{"compound": "face-centered cubic Pd", "method": "PBEsol", "shear modulus (Hill average) [GPa]": 51.29, "Young's modulus (Hill average) [GPa]": 142.1, "elastic constant C11 [GPa]": 243.3, "elastic constant C12 [GPa]": 186.1, "elastic constant C44 [GPa]": 75.82, "Poisson's ratio (Hill average)": 0.385, "observed": "shear modulus 46.1 GPa (fcc), Young's modulus 117 GPa (cold worked), C11 227.1 GPa (fcc, 298 K), C12 176.1 GPa (0 K, low-temperature limit), C44 71.7 GPa (fcc, 298 K), Poisson's ratio 0.393 (polycrystal, 291 K, cast)"}
{"compound": "ordered Sn0.2Ge0.4Si0.4", "space_group": "#160", "method": "PET-OMat-S (machine-learned potential)", "shear modulus (Hill average) [GPa]": 40.24, "Young's modulus (Hill average) [GPa]": 98.58, "elastic constant C11 [GPa]": 117.5, "elastic constant C12 [GPa]": 32.36, "elastic constant C13 [GPa]": 27.47, "elastic constant C33 [GPa]": 127.8}
{"compound": "ScGaAl2N4", "space_group": "#160", "method": "PET-MAD-S 1.6 (machine-learned potential)", "shear modulus (Hill average) [GPa]": 159.2, "Young's modulus (Hill average) [GPa]": 390.6, "elastic constant C11 [GPa]": 500.9, "elastic constant C12 [GPa]": 139.3, "elastic constant C13 [GPa]": 75.78, "elastic constant C33 [GPa]": 562.7}
{"compound": "zinc-blende ZnTe", "method": "LDA", "shear modulus (Hill average) [GPa]": 26.08, "Young's modulus (Hill average) [GPa]": 67.92, "elastic constant C11 [GPa]": 79.62, "elastic constant C12 [GPa]": 45.94, "elastic constant C44 [GPa]": 34.97, "observed": "shear modulus 23.4 GPa, Young's modulus 61.1 GPa, C11 71.3 GPa (cubic), C12 40.7 GPa (300 K), C44 31.2 GPa (300 K)"}
{"compound": "TaTiAl6", "space_group": "Cmmm", "method": "EAM (force field)", "shear modulus (Hill average) [GPa]": 21.06, "Young's modulus (Hill average) [GPa]": 58.87, "highest zone-centre vibration of the computed cell [cm⁻¹]": 302.8, "Poisson's ratio (Hill average)": 0.397, "longitudinal speed of sound in a polycrystal [km/s]": 5.059, "transverse speed of sound in a polycrystal [km/s]": 2.088}
{"compound": "TiSiC2", "space_group": "#156", "method": "PET-OMAD-S (machine-learned potential)", "shear modulus (Hill average) [GPa]": 79.68, "Young's modulus (Hill average) [GPa]": 208.4, "elastic constant C11 [GPa]": 325.2, "elastic constant C12 [GPa]": 109.6, "elastic constant C13 [GPa]": 130.4, "elastic constant C33 [GPa]": 242.3}
{"compound": "NiSn2", "space_group": "#164", "method": "MACE-MPA-0 (machine-learned potential)", "shear modulus (Hill average) [GPa]": 8.80, "Young's modulus (Hill average) [GPa]": 25.31, "elastic constant C11 [GPa]": 73.04, "elastic constant C12 [GPa]": 60.10, "elastic constant C13 [GPa]": 61.45, "elastic constant C33 [GPa]": 111.3}
{"compound": "LaSc3As4", "space_group": "#221", "method": "LDA", "shear modulus (Hill average) [GPa]": 51.79, "Young's modulus (Hill average) [GPa]": 129.6, "highest zone-centre vibration of the computed cell [cm⁻¹]": 259.1, "Poisson's ratio (Hill average)": 0.251, "longitudinal speed of sound in a polycrystal [km/s]": 5.329, "transverse speed of sound in a polycrystal [km/s]": 3.073}
{"compound": "ordered Sc0.5Al0.5N", "space_group": "#129", "system": "(001)-plane biaxial strain: +1.6%", "method": "PBEsol", "shear modulus (Hill average) [GPa]": 159.8, "Young's modulus (Hill average) [GPa]": 379.6, "elastic constant C11 [GPa]": 398.9, "elastic constant C12 [GPa]": 28.05, "elastic constant C13 [GPa]": 136.2}
{"compound": "rock-salt AgBr", "space_group": "Fm-3m", "system": "at 4 GPa", "method": "PBEsol", "shear modulus (Hill average) [GPa]": 11.73, "Young's modulus (Hill average) [GPa]": 33.42, "elastic constant C11 [GPa]": 117.6, "elastic constant C12 [GPa]": 51.06, "elastic constant C44 [GPa]": 4.79, "observed": "AgBr (Fm-3m) at ambient pressure: Young's modulus 25.3 GPa, C44 7.2 GPa (300 K); AgBr (bromyrite, Fm-3m) at ambient pressure: C11 56.3 GPa (single crystal, 299 K); AgBr (rock salt, Fm-3m) at ambient pressure: shear modulus 8.89 GPa (298 K, Hill average of single-crystal constants, ultrasonic pulse); AgBr (rock-salt, Fm-3m) at ambient pressure: C12 33 GPa (single crystal, 300 K)"}
{"compound": "rock-salt NaI", "method": "PBEsol", "shear modulus (Hill average) [GPa]": 9.15, "Young's modulus (Hill average) [GPa]": 23.30, "elastic constant C11 [GPa]": 36.18, "elastic constant C12 [GPa]": 7.58, "elastic constant C44 [GPa]": 6.74, "observed": "shear modulus 8.4 GPa, Young's modulus 22 GPa, C11 30.3 GPa (295 K), C12 9.12 GPa (cubic, single crystal), C44 7.4 GPa (295 K)"}
{"compound": "zinc-blende ZnO", "system": "-2% axial strain in the [001] direction", "method": "PBEsol", "shear modulus (Hill average) [GPa]": 38.38, "Young's modulus (Hill average) [GPa]": 106.0, "energy relative to the unstrained cell [meV/atom]": 0.900, "Poisson's ratio (Hill average)": 0.381, "longitudinal speed of sound in a polycrystal [km/s]": 5.888, "observed": "unstrained ZnO (P63mc): Young's modulus 125 GPa (ceramic, approximate, extrapolated to zero porosity, ultrasonic velocity), Poisson's ratio 0.351 (ceramic, 298 K, 0.5% porosity); unstrained ZnO (hexagonal, point group 6mm, P63mc): longitudinal speed of sound 6400 m/s, or 6.4 km/s (single crystal, extensional mode); unstrained ZnO (zincite, P63mc): shear modulus 44.2 GPa (polycrystal, 298 K, 99% dense, ultrasonic interferometry)"}